Simulation summary

Calculations on Li2Ag4InGa (P4/mmm) with r2SCAN meta-GGA yield a width of hyperbolic range of 0.00 eV and a mean interband ε2 from 800 to 2500 nm of 19.
Calculations on tetragonal Cu2 Ir1 Zn1 (I-4m2, tetragonal) with r2SCAN meta-GGA yield a reflectance (450 nm) of 56 %, a reflectance (550 nm) of 56 %, a reflectance (633 nm) of 61 % and a reflectance (650 nm) of 60 %.
Calculations on the InxGa1−xAs (x = 0.4375)/InxAl1−xAs (x = 0.375) heterojunction, strained to AlP0.6875Sb0.3125 (001) with HSE06 + SOC yield an electron barrier from the first layer into the second of 0.633 eV, a hole barrier from the first layer into the second of 0.358 eV, a calculated first layer's gap of 0.774 eV and a calculated second layer's gap of 1.765 eV.
Calculations on monoclinic Hf2 S4 Se2 Sn1 (Cm, monoclinic) with DFT-LDA yield a hole mass (harmonic mean over directions) of 0.936 m_e.
With r2SCAN meta-GGA, we obtain for the (20-23) surface of Re2C (P63/mmc) a work function of 5.0 eV.
With r2SCAN meta-GGA, we obtain for the 193Ir Mössbauer parameters of tetragonal Ir3 Rh1 Y4 (P4/mmm, tetragonal) a mean isomer shift against Ir metal of 1.48 mm/s.
With r2SCAN+rVV10, we obtain for rhombohedral K4 Pa1 Se8 U3 (R-3m, rhombohedral) a volume of 30 Å³/atom.
Calculations on the (001) monoclinic Pd1 Pt3 Y4 surface (Pm, monoclinic) (top layer Y, then Pt, Pt, Y and Y) with r2SCAN meta-GGA yield a work function of 2.5 eV.
Calculations on monoclinic Bi3 Br2 I1 Pb6 (C2/m, monoclinic) with r2SCAN meta-GGA yield a volume of 36 Å³/atom.
Calculations on tetragonal Sc5 Te1 (P4/mmm, tetragonal) with r2SCAN meta-GGA yield an energy of formation of -0.4 eV/atom.
With an optimally tuned hybrid (PBE-based), we obtain for P2Cl4 (P-1) a calculated excess of the least direct gap over the band gap, by the optimally tuned hybrid of 0.22 eV, a tuned share of exact exchange at short range of 35.5 % and a spread of the Wannier function that it's tuned on of 3.40 Å².
Calculations on a neutral Sr vacancy defect in orthorhombic Mo1 O4 Sr2 (Pbca, orthorhombic) (Sr-rich growth conditions) with r2SCAN+U yield a change of net moment of 2 μB.
Calculations on CaCoOS (P63mc) (at 600 K) with r2SCAN meta-GGA yield a frequency below which heat is carried in 100 nm grains (50%) of 97 cm-1 and a frequency below which heat is carried in 100 nm grains (90%) of 213 cm-1.
With HSE06 + SOC, we obtain for valence-band holes in T2-MgAl2C2 a Seebeck coefficient at 600 K (doping 1e+18 per cm³) of 666 μV/K, a Seebeck coefficient at 600 K (doping 1e+19 per cm³) of 468 μV/K, a Seebeck coefficient at 600 K (doping 1e+20 per cm³) of 270 μV/K and a Seebeck coefficient at 600 K (doping 1e+21 per cm³) of 83 μV/K.
With r2SCAN+D4, we obtain for Eu2O2(SO4) (C2/c) a volume of 12 Å³/atom. Experimentally, Eu2O2(SO4) (C2/c) has a volume of 12.36 Å³/atom (diffraction).
Calculations on BaCdBiF (P4/nmm) (on the lattice of BaMgBiF) with r2SCAN meta-GGA yield a calculated band gap of 0.5 eV.
Calculations on monoclinic Ca1 Cl8 Na2 Pb1 (P2/m, monoclinic) with r2SCAN+rVV10 yield a nearest neighbours (Pb–Cl) of 2.53 Å, a nearest neighbours (Ca–Cl) of 2.61 Å and a nearest neighbours (Na–Cl) of 2.65 Å.
With r2SCAN meta-GGA, we obtain for trigonal Cs1 Cu1 H6 Pt1 (P312, trigonal) a volume of 14 Å³/atom.
With r2SCAN meta-GGA, we obtain for tetragonal Au2 Ca5 Ge1 (I4/mcm, tetragonal) an elastic constant (C11) of 72.2 GPa, an elastic constant (C12) of 28.0 GPa, an elastic constant (C13) of 32.8 GPa, an elastic constant (C33) of 45.8 GPa, an elastic constant (C44) of 23.2 GPa and an elastic constant (C66) of 26.3 GPa.
Calculations on tetragonal Ca1 Nb1 Pd6 (P4/mmm, tetragonal) with r2SCAN meta-GGA yield an interband ε2 (0.5 eV) of 14, an interband ε2 (0.75 eV) of 10, an interband ε2 (1 eV) of 25, an interband ε2 (1.25 eV) of 27, an interband ε2 (1.5 eV) of 37 and an interband ε2 (2 eV) of 34.
Calculations on rhombohedral S2 Ti1 (R-3m, rhombohedral) with HSE06 + SOC yield a undoped Seebeck coefficient (a, 300 K) of 447 μV/K, a undoped Seebeck coefficient (a, 600 K) of 225 μV/K, a undoped Seebeck coefficient (a, 900 K) of 153 μV/K, a undoped Seebeck coefficient (c, 300 K) of -668 μV/K, a undoped Seebeck coefficient (c, 600 K) of -470 μV/K and a undoped Seebeck coefficient (c, 900 K) of -244 μV/K.
With r2SCAN+rVV10, we obtain for triclinic C6H4AgN5 (P-1, triclinic) a hole density of states mass of 6.9 m_e, an effective density of valence states at 300 K of 4.5e+20 per cm³ and a distance to the next valence band of 0.00 eV.
With r2SCAN+rVV10, we obtain for the (110) tetragonal ordered Mg0.5Hg0.25Zn0.25S surface (I-42m, tetragonal) a surface energy of 0.6 J/m2.
With r2SCAN+rVV10, we obtain for orthorhombic BeSiN2 (Pna21, orthorhombic) an isotropic shear modulus of 188 GPa, an isotropic Young's modulus of 447 GPa, an isotropic Poisson's ratio of 0.187, an elastic constant C11 of 530 GPa, an elastic constant C12 of 127 GPa and an elastic constant C13 of 80.6 GPa.